First-principles data

We ran r²SCAN on BaGa2Ge2 in Cmcm and found that its formation energy relative to the convex hull is 20 meV/atom, its cohesive energy (E_coh) is 3.56 eV per atom, its electronic density of states at the Fermi level N(EF) is 0.11 per eV per atom, its bare electronic specific heat coefficient γ is 1.30 mJ/(mol K²) and its density ρ is 5.80 g cm⁻³. When B (phase not stated) is measured, the standard entropy is 1.42 cal/(mol K) (298 K). We ran PET-OMAD-S (machine-learned potential) on α-elemental boron (B) and found that its S_298.15 is 5.242 J/(mol K). When IrN2 (iridium dinitride) in P21/c is calculated with r²SCAN, the vib. entropy (50 K) is 1.2 J/(mol K), the vib. entropy (100 K) is 6.9 J/(mol K), the vib. entropy (200 K) is 21.6 J/(mol K), the vib. entropy (298 K) is 36.6 J/(mol K), the vib. entropy (600 K) is 75.3 J/(mol K) and the vib. entropy (1000 K) is 110.1 J/(mol K). When Cs2TlMnCl6 in Fm-3m is calculated with r²SCAN+U+rVV10, the formation energy relative to the convex hull is 33 meV/atom, the electronic density of states at the Fermi level N(EF) is 0.16 per eV per atom, the bare electronic specific heat coefficient γ is 3.7 mJ/(mol K²), the density ρ is 4.15 g cm⁻³ and the DFT+SOC formation energy is -1.727 eV per atom. When YbCdPb in P-62m is calculated with r²SCAN, the vib. entropy (50 K) is 37.2 J/(mol K), the vib. entropy (100 K) is 78.9 J/(mol K), the vib. entropy (200 K) is 127.8 J/(mol K), the vib. entropy (298 K) is 157.2 J/(mol K), the vib. entropy (600 K) is 209.1 J/(mol K) and the vib. entropy (1000 K) is 247.2 J/(mol K). We ran r²SCAN on SrGeSeO6 in P312 and found that its vib. entropy (50 K) is 9.9 J/(mol K), its vib. entropy (100 K) is 36.0 J/(mol K), its vib. entropy (200 K) is 96.3 J/(mol K), its vib. entropy (298 K) is 152.1 J/(mol K), its vib. entropy (600 K) is 280.8 J/(mol K) and its vib. entropy (1000 K) is 387.9 J/(mol K). When ordered Zr0.75Ti0.25B2 in P6/mmm is calculated with r²SCAN, harmonic, the upper edge divided by lower edge of the lowest-frequency gap in the r2SCAN phonon spectrum (set to 1 without a gap) is 1.26, the r2SCAN zero-point vibrational energy is 93.2 meV/atom and the vib. entropy (298 K, r2SCAN) is 33.9 J/(mol K). We ran r²SCAN on MgRh2SnO6 in R3 and found that its heat capacity at constant volume (50 K) is 16 J/(mol K), its heat capacity at constant volume (100 K) is 57 J/(mol K), its heat capacity at constant volume (200 K) is 135 J/(mol K), its heat capacity at constant volume (298 K) is 182 J/(mol K), its heat capacity at constant volume (600 K) is 229 J/(mol K) and its heat capacity at constant volume (1000 K) is 242 J/(mol K). When Ti2ScN in R-3m is calculated with PBEsol+DMFT, the electronic specific heat coefficient is 11.696 mJ/(mol K²). Experimentally, SrMoO3 (Imma) has a Sommerfeld coefficient of 7.9 mJ/(mol K²) (roughly, from the heat capacity, on single crystals). We ran PBEsol+DMFT on orthorhombic strontium molybdenum trioxide (SrMoO3) (under +4.5% shear between [100] and [001]) and found that its electronic specific heat coefficient is 7.370 mJ/(mol K²). In experiments on RuO2 (P42/mnm), the Sommerfeld coefficient is 5.13 mJ/(mol K²) (from 1.1 to 10 K, from the heat capacity, on a single crystal). In experiments on RuO2 (rutile, P42/mnm), the band gap is 0 eV (metallic, no gap). When RuO2 (ruthenia) in I4/m (double counting: following, bands: r2scan, kelvin: 600) is calculated with r²SCAN+DMFT at 600 K, paramagnetic, the Eg (DMFT, paramagnetic) is 0.0 eV, the m*/m_DFT from DMFT is 1.46, the γ_DMFT per f.u. is 6.2 mJ/(mol K²), the largest persistent on-site moment along one axis in the paramagnetic DMFT solution is 0.42 Bohr magnetons and the maximum DMFT instantaneous local moment √⟨m_z²⟩ is 1.61 Bohr magnetons. We ran r²SCAN on Sc3HfFe8 in R3m and found that its formation energy relative to the convex hull is 0.0 meV/atom, its cohesive energy (E_coh) is 4.85 eV per atom, its electronic density of states at the Fermi level N(EF) is 0.28 per eV per atom, its bare electronic specific heat coefficient γ is 7.9 mJ/(mol K²), its density ρ is 7.25 g cm⁻³ and its DFT+SOC formation energy is -0.200 eV per atom. When Ti3V2N4 in C2/m (at p = 4 GPa) is calculated with PBEsol+DMFT, the electronic specific heat coefficient is 5.652 mJ/(mol K²). When Ca6Au5As in Immm is calculated with r²SCAN, the formation energy relative to the convex hull is 46 meV/atom, the cohesive energy (E_coh) is 3.62 eV per atom, the electronic density of states at the Fermi level N(EF) is 0.41 per eV per atom, the bare electronic specific heat coefficient γ is 11.8 mJ/(mol K²), the density ρ is 7.65 g cm⁻³ and the DFT+SOC formation energy is -0.907 eV per atom. When Au2SbTe in R3m is calculated with r²SCAN, the formation energy relative to the convex hull is 76 meV/atom, the cohesive energy (E_coh) is 2.94 eV per atom, the electronic density of states at the Fermi level N(EF) is 0.37 per eV per atom, the bare electronic specific heat coefficient γ is 3.52 mJ/(mol K²), the density ρ is 11.16 g cm⁻³ and the DFT+SOC formation energy is -0.030 eV per atom. In the lab, CuSO4 (Pnma) shows a heat capacity of 101 J/(mol K) (273 to 293 K, mean over the temperature range). When CuSO4 (cupric sulfate) in C2/c is calculated with r²SCAN, the heat capacity at constant volume (50 K) is 18.0 J/(mol K), the heat capacity at constant volume (100 K) is 42.0 J/(mol K), the heat capacity at constant volume (200 K) is 75.0 J/(mol K), the heat capacity at constant volume (298 K) is 96.6 J/(mol K), the heat capacity at constant volume (600 K) is 128.4 J/(mol K) and the heat capacity at constant volume (1000 K) is 141.0 J/(mol K). We ran PBEsol+DMFT on the WCo2Ni (1 0 0) surface in I-4m2 (3.5 Å thin film) and found that its electronic specific heat coefficient is 46.60 mJ/(mol K²). We ran r²SCAN on Sc2CoNiGa in Imm2 and found that its formation energy relative to the convex hull is 44 meV/atom, its cohesive energy (E_coh) is 4.55 eV per atom, its electronic density of states at the Fermi level N(EF) is 0.62 per eV per atom, its bare electronic specific heat coefficient γ is 7.30 mJ/(mol K²) and its density ρ is 5.89 g cm⁻³. We ran r²SCAN on Ba8Au2Ga in Cm and found that its formation energy relative to the convex hull is 79 meV/atom, its cohesive energy (E_coh) is 2.69 eV per atom, its electronic density of states at the Fermi level N(EF) is 0.90 per eV per atom, its bare electronic specific heat coefficient γ is 23.4 mJ/(mol K²), its density ρ is 4.87 g cm⁻³ and its DFT+SOC formation energy is -0.328 eV per atom. When SrCu3Sn2 in C2/m is calculated with r²SCAN, the formation energy relative to the convex hull is 69 meV/atom, the cohesive energy (E_coh) is 3.58 eV per atom, the electronic density of states at the Fermi level N(EF) is 0.36 per eV per atom, the bare electronic specific heat coefficient γ is 5.10 mJ/(mol K²), the density ρ is 6.80 g cm⁻³ and the DFT+SOC formation energy is -0.243 eV per atom. When Cu3Au2Zn4 in C2/m is calculated with r²SCAN, the formation energy relative to the convex hull is 11 meV/atom, the cohesive energy (E_coh) is 2.86 eV per atom, the electronic density of states at the Fermi level N(EF) is 0.27 per eV per atom, the bare electronic specific heat coefficient γ is 5.76 mJ/(mol K²), the density ρ is 11.31 g cm⁻³ and the DFT+SOC formation energy is -0.158 eV per atom. We ran r²SCAN+U on Ba4NiSbO8 in Cmmm and found that its vib. entropy (50 K) is 29 J/(mol K), its vib. entropy (100 K) is 102 J/(mol K), its vib. entropy (200 K) is 244 J/(mol K), its vib. entropy (298 K) is 353 J/(mol K), its vib. entropy (600 K) is 575 J/(mol K) and its vib. entropy (1000 K) is 749 J/(mol K). In experiments on Sc2S3 (Fddd), the standard entropy is 29.5 cal/(mol K) (298 K). We ran GGA-PBEsol on Sc2S3 (discandium trisulfide) in C2/c and found that its lowest zone-center optical phonon frequency (negative if imaginary) is 107.6 cm^-1, its mean linear thermal expansivity at 300 K is 10.63 ×10⁻⁶ K⁻¹, its Grüneisen γ(300 K) is 1.120, its isobaric heat capacity Cp at T = 300 K is 113.35 J/(mol K) and its S_298.15 is 130.70 J/(mol K). We ran r²SCAN on YSnF7 in P21/c and found that its vib. entropy (50 K) is 17.1 J/(mol K), its vib. entropy (100 K) is 62.1 J/(mol K), its vib. entropy (200 K) is 152.1 J/(mol K), its vib. entropy (298 K) is 221.4 J/(mol K), its vib. entropy (600 K) is 363.6 J/(mol K) and its vib. entropy (1000 K) is 474.3 J/(mol K). When Mg3Pt6CoNi2 in C2/m is calculated with PBEsol+DMFT, the electronic specific heat coefficient is 224.5 mJ/(mol K²). We ran r²SCAN on Mg2AgAu in P4/mmm and found that its formation energy relative to the convex hull is 17 meV/atom, its cohesive energy (E_coh) is 2.84 eV per atom, its electronic density of states at the Fermi level N(EF) is 0.28 per eV per atom, its bare electronic specific heat coefficient γ is 2.60 mJ/(mol K²), its density ρ is 8.26 g cm⁻³ and its DFT+SOC formation energy is -0.421 eV per atom. We ran r²SCAN on RuIrZnGe in F-43m and found that its formation energy relative to the convex hull is 19 meV/atom, its cohesive energy (E_coh) is 4.94 eV per atom, its electronic density of states at the Fermi level N(EF) is 0.26 per eV per atom, its bare electronic specific heat coefficient γ is 2.44 mJ/(mol K²), its density ρ is 13.29 g cm⁻³ and its DFT+SOC formation energy is -0.237 eV per atom. When Ag2FeF6 in C2/m is calculated with r²SCAN+U, the formation energy relative to the convex hull is 39 meV/atom, the electronic density of states at the Fermi level N(EF) is 0.44 per eV per atom, the bare electronic specific heat coefficient γ is 9.36 mJ/(mol K²) and the density ρ is 5.22 g cm⁻³. We ran r²SCAN+U on La2CoCrO6 in R-3 and found that its heat capacity at constant volume (50 K) is 30 J/(mol K), its heat capacity at constant volume (100 K) is 81 J/(mol K), its heat capacity at constant volume (200 K) is 157 J/(mol K), its heat capacity at constant volume (298 K) is 196 J/(mol K), its heat capacity at constant volume (600 K) is 233 J/(mol K) and its heat capacity at constant volume (1000 K) is 243 J/(mol K). We ran r²SCAN+rVV10 on germanium-arsenic-selenium glass (35 at.% Ge, 28 at.% As and 37 at.% Se) (remark: a learned potential made the glass) and found that its S_vib(300 K) is 4.64 k_B per atom and its zero point energy EZP is 28.0 meV/atom. When V2Ni3Pd3 in Pmmm (SL with (m, n) = (1, 1)) is calculated with PBEsol+DMFT, the electronic specific heat coefficient is 21.392 mJ/(mol K²). We ran r²SCAN on CaPtAu3 in Cmcm and found that its formation energy relative to the convex hull is 57 meV/atom, its cohesive energy (E_coh) is 4.13 eV per atom, its electronic density of states at the Fermi level N(EF) is 0.35 per eV per atom, its bare electronic specific heat coefficient γ is 4.15 mJ/(mol K²), its density ρ is 13.59 g cm⁻³ and its DFT+SOC formation energy is -0.518 eV per atom.